Computed values

r2SCAN + spin-orbit coupling run on SrHfTeO6 in P-31c, conduction-band electrons finished: peak τ-scaled power factor σS²/τ at 300 K under the constraint abs(S) ≥ 100 μV K⁻¹ = 4.0 ×10¹⁰ W/(m K² s)
r2SCAN run on MnCoGe4 in I4/m finished: ΔE_f = 0.0 eV atom⁻¹
r2SCAN run on Ta3WMn2, film with its surfaces parallel to the (101) planes, around 12 Å thick, {310} surface in the parent cubic setting, substitutional Cr on the outermost Mn sites finished: average DOS within approximately ±0.2 eV of the Fermi level = 0.647 states/eV per atom, spin polarisation of the electronic states near the Fermi level = 12.13 %, largest local spin magnetic moment μ_spin = 3.698 Bohr magnetons
r2SCAN run on Ni3B in Pnma, (0 1 1)-oriented surface, NSP calculation finished: surface formation energy = 2.5 J/m²
DD-r2SCANH run on KMnCl3 in Pm-3m, at 4 GPa finished: calculated E_g = 7.0 eV
r2SCAN run on SrTaP2O8 in C2/m, (001) biaxial strain, ε = -2% finished: lowest zone-center optical phonon frequency (negative if imaginary) = 10.14 cm^-1
r2SCAN run on Sc2CuAl3 in P63/mmc finished: shortest Cu–Al distance = 2.59 Å, shortest Sc–Al distance = 3.04 Å
r2SCAN run on YZr26P27 in Fm-3m finished: shear modulus G = 81 GPa, tensile modulus = 205 GPa
r2SCAN + spin-orbit coupling run on Ba2SrSnO in Imma, free holes (remark: The undoped crystal's own electrons and holes change the coefficient by 10 μV/K or more up to 10¹⁹ per cm³ at 300 K, up to 10²⁰ at 600 K and up to 10²⁰ at 900 K, and the second set's often at heavier doping and lower temperature too. Those values, of which some even have their sign reversed, hang on the overlap, and on giving electrons and holes the same relaxation time. r2SCAN can close a real gap. HSE06 gives these bands no gap) finished: thermopower at 300 K for a doping level of 1e+18 cm⁻³ = -8 μV K⁻¹, thermopower at 300 K for a doping level of 1e+19 cm⁻³ = 76 μV K⁻¹, thermopower at 300 K for a doping level of 1e+20 cm⁻³ = 47 μV K⁻¹, thermopower at 300 K for a doping level of 1e+21 cm⁻³ = 25 μV K⁻¹
PBE0 run on alpha-Al2O3, Ca-C pair (Ca_{Al}–C_{Al}) (remark: C_Al–Ca_Al(-4) has rearranged away from the named sites; the host may rearrange around C_Al–Ca_Al(-4); C_Al–Ca_Al(-4) may not be converged; the host may rearrange around C_Al(-3)) finished: association energy (positive means attraction) for (C_{Al}–Ca_{Al})′′′′ formed from C_{Al}′′′ + Ca_{Al}′ = -0.90 eV
r2SCAN run on ordered InP0.25As0.75 in Cm, (0 1 0)-oriented surface, t_film = 8.5 Å finished: avg. NN distance r_NN = 2.581 Å, slab thickness between the outermost nuclei = 7.062 Å, shortest interatomic contact = 2.525 Å
r2SCAN run on TaV2Mo6 in P-1 finished: volume-normalised absorption cross-section of a small spherical particle in water over 400–700 nm = 10 μm²/μm³, volume-normalised absorption cross-section of a small spherical particle in water over 700–1350 nm = 3.7 μm²/μm³
r2SCAN+rVV10 run on K3Np2PuSe6 in C2/m finished: mean Bader atomic volume of potassium = 21.5 Å³, mean Bader atomic volume of neptunium = 22.4 Å³, mean Bader atomic volume of plutonium = 22.0 Å³, mean Bader atomic volume of selenium = 38.5 Å³
r2SCAN run on Sc2Ni2GeSi in P-6m2 finished: cell volume per atom = 15 Å³/atom
r2SCAN run on NiScIO6 in P-31c finished: electron mass m* in the basal (ab) plane = 2.4 m0, electron effective mass along c = 1.9 m0
r2SCAN+rVV10 with HSE06 band edges run on rock salt CaSe, Eu at the Ca position (Eu_{Ca}) finished: E_ZPL (electron capture, initial charge +1) = 2.08 eV, reorganization energy for electron capture by the q = +1 defect = 0.27 eV, average vibrational quantum for electron capture by a centre of charge +1 = 25 meV, lower-bound estimate of the Huang–Rhys parameter S for electron trapping in charge state +1 = 10.8, configuration-coordinate crossing-point barrier for electron capture by the +1 charge state = 3.00 eV, emission maximum assuming radiative electron capture by a center of charge +1 = 1.81 eV
HSE06 + spin-orbit coupling run on ordered SnSe0.25S0.75 in Pm, conduction-band electrons finished: thermopower at 900 K for a doping level of 1e+18 cm⁻³ = -558 μV K⁻¹, thermopower at 900 K for a doping level of 1e+19 cm⁻³ = -376 μV K⁻¹, thermopower at 900 K for a doping level of 1e+20 cm⁻³ = -209 μV K⁻¹, thermopower at 900 K for a doping level of 1e+21 cm⁻³ = -108 μV K⁻¹
r2SCAN run on Ca2In17 in R-3m finished: principal EFG component V_zz at the Ca site = 0.06 ×10²¹ V/m², η_Q(Ca) = 0.00, size of the Ca NMR quadrupolar coupling C_Q = 0.055 MHz, highest NQR transition frequency for Ca = 0.012 MHz
r2SCAN run on Ac2Th2O7 in Fd-3m, NSP calculation finished: cell volume per atom = 18 Å³/atom
r2SCAN+U+rVV10 run on C14H26Mo2N3NaO17 in P1 finished: E_above_hull = 161 meV per atom, density = 2.14 g cm⁻³
HSE06 run on Ag2Zn(CO3)2 in R-3 finished: calculated E_g = 3.1 eV
optB86b-vdW run on YAl2 in Fd-3m finished: ΔE_f = -0.6 eV atom⁻¹ [measured: formation enthalpy -160.4 kJ/mol (Calvet calorimetry)]
r2SCAN+rVV10 run on C2H5CuO4P in P21/c finished: principal EFG component V_zz at the Cu site = -13.9 ×10²¹ V/m², η_Q(Cu) = 0.42, size of the Cu NMR quadrupolar coupling C_Q = 74.1 MHz, highest NQR transition frequency for Cu = 38.1 MHz, principal EFG component V_zz at the P site = -2.30 ×10²¹ V/m², η_Q(P) = 0.07
r2SCAN run on Hf3Ni2PtZn3 in P-62m finished: product of resistivity and electron mean free path along the least favourable axis = 18.8 ×10⁻¹⁶ Ω m²
r2SCAN run on Rh3Pt4Zn2 in C2/m finished: shear modulus G = 86.1 GPa, tensile modulus = 230 GPa, Poisson ratio = 0.33, density = 15.7 g cm⁻³, modulus of hydrostatic compression = 230 GPa, universal anisotropic index = 0.50
r2SCAN run on ordered Sr0.25Ca0.75F2 in Pm-3m finished: c_V(298 K) = 0.734 kJ/(kg K)
r2SCAN run on LaNi4Ge2 in R-3m finished: orbital-resolved DOS at E_F for La 5d (eV⁻¹ per La atom) = 0.73, orbital-resolved DOS at E_F for La 4f (eV⁻¹ per La atom) = 0.10, orbital-resolved DOS at E_F for Ni 3d (eV⁻¹ per Ni atom) = 0.85, orbital-resolved DOS at E_F for Ge 4s (eV⁻¹ per Ge atom) = 0.027, orbital-resolved DOS at E_F for Ge 4p (eV⁻¹ per Ge atom) = 0.42
r2SCAN run on Mg6ZnGa5 in Cmmm (remark: metallic, and in good metals electrons carry most of the heat) finished: Pugh ratio (K/G) = 2.03, longitudinal sound velocity = 4.66 km/s, shear sound velocity = 2.54 km/s, average acoustic velocity = 2.83 km/s, characteristic Debye temperature Θ = 320 K, κ_min = 0.78 W/mK
a dielectric-dependent hybrid + spin-orbit coupling run on CaGe0.5Zr0.5O3/AgNbO3 heterostructure (substrate: CaGe0.5Zr0.5O3(001)) finished: VBM of CaGe0.5Zr0.5O3 relative to AgNbO3 = -1.60 eV, calculated bandgap of CaGe0.5Zr0.5O3 = 6.66 eV, calculated bandgap of AgNbO3 = 2.06 eV
r2SCAN run on Y2CuZn7 in P-4m2 finished: interband ε_2 at 3 eV = 8.5, interband ε_2 at 5 eV = 7.8
r2SCAN run on Pd finished: net magnetic moment μ = 0.5 Bohr magnetons per atom
r2SCAN run on LaScZn2Ga2 in P-3m1 finished: reflectivity (450 nm) = 46 %, reflectivity (550 nm) = 53 %, reflectivity (633 nm) = 50 %, reflectivity (650 nm) = 49 %